First-principles data

Within r²SCAN, Zr5Mn [Cmmm, No. 65] is found to have an energy above the convex hull of 114 meV atom⁻¹, a cohesive energy of the solid of 5.21 eV/atom, a DOS at E_F of 0.60 per eV per atom, a band-structure Sommerfeld coefficient γ_band of 8.52 mJ/(mol K²) and a calculated density of 6.72 g/cm^3.
Ti2Se [P63/mmc, No. 194] was studied in PBEsol+DMFT, where its γ equals 5.217 mJ/(mol K²).
Within r²SCAN, Sr2YSbO6 [R-3, No. 148] is found to have an isochoric molar heat capacity at 50 K of 44 J/(mol K), an isochoric molar heat capacity at 100 K of 101 J/(mol K), an isochoric molar heat capacity at 200 K of 168 J/(mol K), an isochoric molar heat capacity at 298 K of 201 J/(mol K), an isochoric molar heat capacity at 600 K of 235 J/(mol K) and an isochoric molar heat capacity at 1000 K of 244 J/(mol K).
CoGa2 [Fddd, No. 70] was studied in r²SCAN, where its energy above the convex hull equals 63 meV atom⁻¹, its cohesive energy of the solid equals 3.61 eV/atom, its DOS at E_F equals 0.49 per eV per atom, its band-structure Sommerfeld coefficient γ_band equals 3.48 mJ/(mol K²) and its calculated density equals 7.83 g/cm^3.
Within PET-OMAD-S (machine-learned potential), Nb3Sb [Pm-3n] (at 4 GPa) is found to have a lowest optical phonon frequency at Γ (imaginary shown as negative) of 112.3 1/cm, a mean coefficient of linear thermal expansion at T = 300 K of 7.635 ppm/K, a thermodynamic Grüneisen parameter γ_th at 300 K of 1.884, a constant-pressure heat capacity at 300 K of 95.48 J/(mol K) and a third-law entropy at 298.15 K of 127.64 J/(mol K). When Nb0.75Sb0.25 (alloy, Pm-3n) at ambient pressure is measured, the heat capacity is 24.45 J/(mol K) (300 K, heat-pulse calorimetry).
Li3Cu2Br6 [R-3m] was studied in r2SCAN+rVV10, where its energy above the convex hull equals 46 meV atom⁻¹, its cohesive energy of the solid equals 3.09 eV/atom, its DOS at E_F equals 0.57 per eV per atom, its band-structure Sommerfeld coefficient γ_band equals 14.7 mJ/(mol K²) and its calculated density equals 4.49 g/cm^3.
Within r²SCAN, SrGaH5 [Pnma] is found to have a S_vib(50 K) of 14.7 J/(mol K), a S_vib(100 K) of 39.9 J/(mol K), a S_vib(200 K) of 78.4 J/(mol K), a S_vib(298 K) of 109.9 J/(mol K), a S_vib(600 K) of 186.9 J/(mol K) and a S_vib(1000 K) of 259.7 J/(mol K).
Within r²SCAN, Ni2TeS [I-42d, No. 122] is found to have an energy above the convex hull of 97 meV atom⁻¹, a cohesive energy of the solid of 3.89 eV/atom, a DOS at E_F of 0.91 per eV per atom, a band-structure Sommerfeld coefficient γ_band of 8.60 mJ/(mol K²), a calculated density of 6.39 g/cm^3 and a formation energy E_f calculated with spin–orbit coupling (SOC) of -0.256 eV/atom.
Within r²SCAN, Y2NbPt9 [P4/mmm, No. 123] is found to have an energy above the convex hull of 0.0 meV atom⁻¹, a cohesive energy of the solid of 6.44 eV/atom, a DOS at E_F of 0.31 per eV per atom, a band-structure Sommerfeld coefficient γ_band of 8.6 mJ/(mol K²), a calculated density of 16.82 g/cm^3 and a formation energy E_f calculated with spin–orbit coupling (SOC) of -0.923 eV/atom.
Mg6SiO8 [Fm-3m, No. 225] was studied in r²SCAN, where its isochoric molar heat capacity at 50 K equals 8 J/(mol K), its isochoric molar heat capacity at 100 K equals 54 J/(mol K), its isochoric molar heat capacity at 200 K equals 182 J/(mol K), its isochoric molar heat capacity at 298 K equals 260 J/(mol K), its isochoric molar heat capacity at 600 K equals 339 J/(mol K) and its isochoric molar heat capacity at 1000 K equals 362 J/(mol K).
Within r²SCAN, La2Pt3AgSn4 [P-4m2, No. 115] is found to have an energy above the convex hull of 18 meV atom⁻¹, a cohesive energy of the solid of 4.96 eV/atom, a DOS at E_F of 0.41 per eV per atom, a band-structure Sommerfeld coefficient γ_band of 9.7 mJ/(mol K²), a calculated density of 10.42 g/cm^3 and a formation energy E_f calculated with spin–orbit coupling (SOC) of -0.858 eV/atom.
Within r²SCAN, CaMn2Si2 [I4/mmm, No. 139] is found to have an energy above the convex hull of 0.0 meV atom⁻¹, a cohesive energy of the solid of 4.07 eV/atom, a DOS at E_F of 0.33 per eV per atom, a band-structure Sommerfeld coefficient γ_band of 3.95 mJ/(mol K²) and a calculated density of 3.89 g/cm^3.